r2SCAN predicts that VRh2Cu in Pmmn has a worst-axis ρ$_{0λ}$ of 20.6 ×10⁻¹⁶ Ω m². r²SCAN+SOC gives PtRb$_2$C$_2$ in P$\bar{3}$m1 (remark: The undoped crystal's own electrons and holes change the coefficient by 10 μV/K or more up to 10¹⁹ per cm³ at 900 K, and the second set's often at heavier doping and lower temperature too. Those values hang on the gap, and on giving electrons and holes the same relaxation time. r2SCAN usually makes a gap too narrow. HSE06 gives these bands a gap of 1.49 eV) a S$_a$ (undoped, 600 K) of -877 μV/K, a S$_a$ (undoped, 900 K) of -621 μV/K, an intrinsic c-axis thermopower at 600 K of 53 μV/K and an intrinsic c-axis thermopower at 900 K of 53 μV/K. HSE06 predicts that kesterite Cu2ZnGeS4 in I-4 (+3% biaxial strain in the (110) plane, other dimensions held) has a computed smallest valence-to-conduction band gap at the same k-point of 1.805 eV, a strain energy E$_s$ of 17.75 meV per atom and a half-trace of the in-plane stress tensor (compression negative) of 4.660 GPa. In experiments on unstrained Cu2ZnGeS4 (I-4), the band gap is 2.07 eV (300 K, optical transmission). HSE06 predicts that MnRb$_2$BrCl$_5$ in I4mm has a computed direct gap E$_g$^dir of 1.83 eV. r2SCAN gives Ti$_2$In$_2$O$_7$ in C2/m a K$_0$ of 142 GPa. r²SCAN+rVV10 predicts that BiYS in P4/nmm (remark: elastically unstable) has an elastic stiffness constant C$_{11}$ of 73.5 GPa, an elastic stiffness constant C$_{12}$ of 85.3 GPa, an elastic stiffness constant C$_{13}$ of 28.4 GPa, an elastic stiffness constant C$_{33}$ of 93.5 GPa, an elastic stiffness constant C$_{44}$ of 6.2 GPa and an elastic stiffness constant C$_{66}$ of 48.2 GPa. HSE06 predicts that Ge6SnSe8 in R-3 (+2.4% shear strain between [1-100] and [0001]) has a computed smallest valence-to-conduction band gap at the same k-point of 0.945 eV. r2SCAN gives ZnCu$_2$GeSe$_2$S$_2$ in Fmm2 (at 600 K) a κ$_{lat}$ of 2.9 W/mK, an isotopically pure lattice thermal conductivity of 2.9 W/mK, a polycrystalline lattice thermal conductivity (100 nm grain size) of 1.7 W/mK, a phonon thermal diffusivity of 1.4 mm²/s, a C$_V$ per unit volume of 2.02 MJ/(m³ K) and a specific-heat-weighted anharmonic phonon linewidth in percent of frequency of 5.7.